Simulation summary

According to r2SCAN+rVV10, C14H28CoN2O16P4 in P-1 has a formation energy relative to the convex hull of 74 meV per atom, an E_coh of 4.68 eV/atom and a density ρ of 1.84 g/cm³.
According to r²SCAN, SrP3N6H in P21/c has a formation energy relative to the convex hull of 0.0 meV per atom, an E_coh of 4.80 eV/atom and a density ρ of 3.43 g/cm³.
According to r²SCAN, Mo2BiAgO8 in I-4m2 has a formation energy relative to the convex hull of 61 meV per atom, an E_coh of 4.97 eV/atom, a density ρ of 5.74 g/cm³ and a SOC-corrected formation energy of -1.655 eV/atom.
At the r2SCAN+U level, CrMgKF6 in P-31c shows a formation energy relative to the convex hull of 8 meV per atom and a density ρ of 2.83 g/cm³.
According to r2SCAN+rVV10, indium(III) chloride in R-3 has a formation energy relative to the convex hull of 0.0 meV per atom, an E_coh of 3.11 eV/atom and a density ρ of 3.50 g/cm³. Measurements on InCl3 (C2/m) find a cohesive energy of 2.92 eV per atom (heats of formation) and a density of 3.46 g/cm³ (298 K).
At the r2SCAN+U level, KCeCu2Cl8 in P-1 shows a formation energy relative to the convex hull of 94 meV per atom and a density ρ of 2.83 g/cm³.
At the r2SCAN+rVV10 level, Fe5K7S10 in C2/c shows a formation energy relative to the convex hull of 4 meV per atom, an E_coh of 3.92 eV/atom and a density ρ of 2.64 g/cm³.
At the r2SCAN+rVV10 level, SnCrNaSe4 in Pm shows a formation energy relative to the convex hull of 8 meV per atom, an E_coh of 3.55 eV/atom, a density ρ of 4.85 g/cm³ and a SOC-corrected formation energy of -0.815 eV/atom.
At the r2SCAN+rVV10 level, C12H10CdN2O4 in I4122 shows a formation energy relative to the convex hull of 193 meV per atom, an E_coh of 5.08 eV/atom and a density ρ of 2.01 g/cm³.
According to r2SCAN+U, PuBaCl4 in C2/c has a formation energy relative to the convex hull of 0.0 meV per atom and a density ρ of 4.89 g/cm³.
According to r²SCAN, Tl2Ba3PuO9 in P-3m1 has a formation energy relative to the convex hull of 32 meV per atom, an E_coh of 4.87 eV/atom, a density ρ of 8.24 g/cm³ and a SOC-corrected formation energy of -2.276 eV/atom.
According to r2SCAN+rVV10, C8H5ClN2O6 in P-1 has a formation energy relative to the convex hull of 556 meV per atom, an E_coh of 4.84 eV/atom and a density ρ of 1.82 g/cm³.
According to r2SCAN+rVV10, AuCu2F8 in P-1 has a formation energy relative to the convex hull of 33 meV per atom, an E_coh of 3.27 eV/atom, a density ρ of 5.61 g/cm³ and a SOC-corrected formation energy of -1.538 eV/atom.
At the r²SCAN level, PuSr2RbO5 in Immm shows a formation energy relative to the convex hull of 17 meV per atom, an E_coh of 5.30 eV/atom, a density ρ of 6.06 g/cm³ and a SOC-corrected formation energy of -2.912 eV/atom.
According to r²SCAN, orthorhombic gadolinium aluminate has a formation energy relative to the convex hull of 0.0 meV per atom, an E_coh of 6.81 eV/atom and a density ρ of 7.44 g/cm³. Experiment gives it a density of 7.44 g/cm³ (perovskite).
According to r2SCAN+rVV10, cubic K3Sb in Fm-3m has a formation energy relative to the convex hull of 0.0 meV per atom, an E_coh of 1.94 eV/atom, a density ρ of 2.70 g/cm³ and a SOC-corrected formation energy of -0.549 eV/atom. In the lab, it shows a density of 2.59 g/cm³ (cubic, X-ray density). In the lab, K3Sb (P63/mmc) shows a formation enthalpy of -180 kJ/mol (298 K, thermochemical tables).
According to r²SCAN, ScBaO2F in P4/mmm has a formation energy relative to the convex hull of 75 meV per atom, an E_coh of 6.24 eV/atom and a density ρ of 5.37 g/cm³.
According to r²SCAN, rhombohedral tricalcium silicate in R3m has a formation energy relative to the convex hull of 52 meV per atom, an E_coh of 6.04 eV/atom and a density ρ of 3.09 g/cm³. In the lab, Ca3SiO5 (R3m) shows a density of 3.02 g/cm³ (hatrurite, X-ray density).
According to r2SCAN+rVV10, In2SrI4 in C2/m has a formation energy relative to the convex hull of 40 meV per atom, an E_coh of 2.96 eV/atom, a density ρ of 4.69 g/cm³ and a SOC-corrected formation energy of -1.074 eV/atom.
At the r2SCAN+rVV10 level, Bi2TlNaCs2 in Ibam shows a formation energy relative to the convex hull of 0.0 meV per atom, an E_coh of 2.16 eV/atom, a density ρ of 6.10 g/cm³ and a SOC-corrected formation energy of -0.493 eV/atom.
According to r²SCAN, NaBCl4 in I-42m has a formation energy relative to the convex hull of 13 meV per atom, an E_coh of 3.51 eV/atom and a density ρ of 2.08 g/cm³.
According to r2SCAN+rVV10, HfOSCl6 in P21/c has a formation energy relative to the convex hull of 0.0 meV per atom, an E_coh of 3.81 eV/atom, a density ρ of 3.22 g/cm³ and a SOC-corrected formation energy of -1.533 eV/atom.
At the r2SCAN+rVV10 level, CsKNpCl6 in P-31c shows a formation energy relative to the convex hull of 57 meV per atom, an E_coh of 3.91 eV/atom, a density ρ of 3.38 g/cm³ and a SOC-corrected formation energy of -2.293 eV/atom.
According to r²SCAN, BiAgF4 in I41/amd has a formation energy relative to the convex hull of 17 meV per atom, an E_coh of 3.56 eV/atom, a density ρ of 7.18 g/cm³ and a SOC-corrected formation energy of -2.016 eV/atom.